| compound | space group | case | expt. | theory | remark | result |
|---|---|---|---|---|---|---|
| AsNiO3 | Pnma | - | - | PBEsol | not the ground state | computed band gap 0.00 eV |
| RaSeF6 | R-3m, no. 166 | - | - | r²SCAN | - | energy above hull 31 meV/atom; cohesive energy 3.81 eV/atom; density 5.54 g/cm³; formation energy with spin-orbit coupling -2.651 eV/atom |
| Ag2PO4 | Fddd, no. 70 | - | - | r²SCAN | - | resistivity times mean free path along worst axis 95.9 ×10⁻¹⁶ Ω m²; spin polarisation of current -99 % |
| berlinite (aluminum orthophosphate) | P3_121, no. 152 | - | electronic permittivity 2.35 (along c, optical value quoted from Weber's handbook), refractive index 1.529 (berlinite, hexagonal, at 589 nm) | r²SCAN | - | electronic permittivity 2.32; ionic permittivity 2.17; refractive index 1.52; birefringence 0.009; reflectance below the gap 0.043; electronic polarisability 5.67 Å³ per formula unit |
| UB4O8 | C2/c | - | - | r2SCAN+U | - | electrons per atom (filled shells, U 6d) 1.3; band centre from the valence band top (filled shells, U 6d) -4.89 eV; electrons per atom (filled shells, U 5f) 2.6; band centre from the valence band top (filled shells, U 5f) -1.20 eV; electrons per atom (filled shells, B 2p) 1.1; band centre from the valence band top (filled shells, B 2p) -7.52 eV |
| AgAuIn2Te8 | P-1, no. 2 | - | - | r²SCAN | - | density of states within about 0.4 eV of the Fermi level 0.480 states/eV per atom |
| a-Ni72Pt28 | - | - | - | r²SCAN | a learned potential made the glass | density 13.084 g/cm³; mean coordination 12.1; mean bond length 2.565 Å; formation energy 0.044 eV/atom |
| Zr2Pd2Au | Cmcm, no. 63 | - | - | r²SCAN | - | density 10.74 g/cm³; energy above competing phases 37 meV/atom; cohesive energy 5.31 eV/atom; states at Fermi level 0.57 per eV per atom |
| gallium(III) antimonide | - | Sb-site vacancy next to an interstitial H atom (V(Sb)–H(i)) | - | r²SCAN | v_Sb–H_i can rearrange into a lower defect | transition level above valence band (+2/0) 0.01 eV |
| rhombohedral InSe(0001)/ScVO4(100) | - | - | - | r2SCAN+rVV10 | - | work of separation 0.25 J/m²; shortest distance across 3.17 Å; interface dipole 0.08 eV |
| Er2Ni3B6 | Cmmm, no. 65 | - | - | r²SCAN | - | states at the Fermi level per eV per atom of its element (Er 5d) 0.42; states at the Fermi level per eV per atom of its element (Ni 3d) 0.51; states at the Fermi level per eV per atom of its element (B 2p) 0.17 |
| HfTiSbP | P63mc | - | - | r²SCAN | - | resistivity times mean free path along worst axis 51.5 ×10⁻¹⁶ Ω m² |
| Ca2IrBiO6 | R-3, no. 148 | - | - | HSE06 | doubtful: the run may have ended in a false, metastable or unconverged electronic or spin state; without LO-TO splitting | top optical phonon 633 cm-1 |
| amorphous Ge21Te50Se29 | - | - | - | r2SCAN+rVV10 | a learned potential made the glass | harmonic heat capacity (500 K) 0.241 J/(g K); harmonic heat capacity (600 K) 0.242 J/(g K) |
| KTiPSe5 | C2/m, no. 12 | - | - | r2SCAN+rVV10 | - | volume 27.5 Å³/atom |
| zinc-blende CdTe | F-43m | F on Te's site | - | HSE06 | shallow levels aren't counted | highest stable charge 1 e; lowest stable charge -1 e |
| Ni3Pt4Al(114) slab | I4/mmm, no. 139 | - | - | r²SCAN | - | adsorption energy of H2O by r2SCAN -0.62 eV; adsorption energy of NH3 by r2SCAN -1.02 eV; adsorption energy of H2O less that of NH3 by r2SCAN 0.405 eV |
| CdSiN2 | I-42d, no. 122 | - | - | r²SCAN | - | elastic constant (C11) 310 GPa; elastic constant (C12) 127 GPa; elastic constant (C13) 160 GPa; elastic constant (C33) 233 GPa; elastic constant (C44) 140 GPa; elastic constant (C66) 110 GPa |
| Sc6AlN7 | Immm, no. 71 | +1.6% biaxial strain parallel to (001), zero out-of-plane strain | - | PET-OMAD-S (machine-learned potential) | - | lowest optical phonon at the zone centre (negative if imaginary) -106.1 cm⁻¹ |
| CaZr2TeO8 | Cmmm, no. 65 | self-trapped hole polaron | - | r²SCAN | - | trapping energy 0.57 eV; level above valence band 1.86 eV; distortion energy 1.29 eV; hopping barrier 0.30 eV |
| ZnO(000-1)–Co2P interface | - | - | - | r2SCAN with HSE06 band edges | this method failed its lab check | hole barrier 2.54 eV |
| TaMo5 | Cmmm, no. 65 | (001) in-plane biaxial strain of -1% | - | PBEsol | - | lowest optical phonon at the zone centre (negative if imaginary) 162.5 cm⁻¹ |
| LaScNi2Si2 | P-3m1, no. 164 | - | - | r²SCAN | - | resistivity times mean free path along worst axis 19.0 ×10⁻¹⁶ Ω m² |
| cubic scandium(III) oxide | Ia-3, no. 206 | - | highest zone-centre phonon 669 cm⁻¹ (powder, Raman) | r2SCAN0 | without LO-TO splitting | top optical phonon 691 cm-1 |
| Ba3Au2Zn4 | C2/m | - | - | r²SCAN | metallic, and in good metals electrons carry most of the heat | bulk over shear modulus 3.63; longitudinal sound speed 2.75 km/s; transverse sound speed 1.23 km/s; mean sound speed 1.39 km/s; Debye temperature 136 K; minimum lattice thermal conductivity 0.31 W/(m K) |
| MgHgSeTe | R3m, no. 160 | - | - | PBEsol+D3(BJ) | - | hole mass (harmonic mean over directions) 0.115 m_e |
| La2Sc2CBi2 | I4/mmm | - | - | r2SCAN+rVV10 | - | plasma frequency 2.52 eV; rms Fermi velocity 3.19 ×10⁵ m/s; resistivity times mean free path 27.5 ×10⁻¹⁶ Ω m²; lowest plasma frequency 2.27 eV; highest plasma frequency 2.63 eV; resistivity times mean free path along best axis 26.5 ×10⁻¹⁶ Ω m² |
| Cs2PdPo2 | Immm, no. 71 | - | - | r2SCAN+rVV10 | - | nearest neighbours (Pd–Po) 2.75 Å; nearest neighbours (Cs–Po) 3.86 Å |
| YFePdSi2(100) slab | I-4m2, no. 119 | film thickness 9.9 Å | - | PBEsol+DMFT | - | largest lasting moment of a d shell in the paramagnet 1.457 μB; largest instantaneous moment of a d shell 2.121 μB; mass enhancement of the quasiparticles 1.918 |
| Pnma SrRuO3(101) on Fm-3m MgS(100) | - | - | - | r2SCAN+rVV10 | this method failed a lab check: work of separation | work of separation 1.45 J/m² |
| hexagonal zinc(II) sulfide | - | +2.25% [1-100]/[0001] shear strain | - | HSE06 | - | lowest optical phonon at the zone centre (negative if imaginary) 72.58 cm⁻¹ |
| Pt2Sn3 | P6_3/mmc, no. 194 | - | - | r²SCAN | - | width of hyperbolic range 0.00 eV; mean interband ε2 from 800 to 2500 nm 32 |